DFT results

AgCuTi (P63/mmc) by DFT-r2SCAN → cell volume per atom 14.9 Å^3/atom
Fe19Si11Ti6V4 (P-4) by DFT-r2SCAN → cell volume per atom 11.4 Å^3/atom
Pd2TiZn (I4/mmm) by DFT-r2SCAN → cell volume per atom 14.5 Å^3/atom
CLaNb2Si2 (P4/mmm) by DFT-r2SCAN → cell volume per atom 17.7 Å^3/atom
Al8Mn4U (I4/mmm) by DFT-r2SCAN → cell volume per atom 15.6 Å^3/atom [experiment: volume = 15.17 Å³/atom (diffraction)]
delta-aluminum oxyhydroxide (Pmn21) by rev-vdW-DF2 → cell volume per atom 7.2 Å^3/atom [experiment: volume = 7.05 Å³/atom (diffraction)]
CrNPtV2 (P4/mmm) by DFT-r2SCAN → cell volume per atom 12.2 Å^3/atom
aluminate sodalite Al6O12SSr4 by SevenNet-l3i5 (machine-learned potential) → cell volume per atom 17.8 Å^3/atom
Al2BaPd3 (P6/mmm) by DFT-r2SCAN → cell volume per atom 19.3 Å^3/atom
W18O49 (P2/m), -0.75% biaxial strain in the (001) plane by DFT-r2SCAN → cell volume per atom 13.0 Å^3/atom [experiment: unstrained W18O49 (P2/m): volume = 13.16 Å³/atom (diffraction)]
Co2Ga3HfNi2 (P-4m2) by DFT-PBEsol → cell volume per atom 12.5 Å^3/atom
B2CaPt6 (P6/mmm), at 4.5 GPa by PBEsol+SOC → cell volume per atom 15.7 Å^3/atom
In2S3 (C2/m) by DFT-r2SCAN → cell volume per atom 23.2 Å^3/atom [experiment: In2S3 (R-3c): volume = 21.83 Å³/atom (diffraction)]
Ag2Pd8Sc (C2/m) by DFT-r2SCAN → cell volume per atom 15.6 Å^3/atom
Ta4VMo5 (P4/mmm) by DFT-r2SCAN → cell volume per atom 16.2 Å^3/atom
MnNiP4 (P2/m) by DFT-r2SCAN → cell volume per atom 13.1 Å^3/atom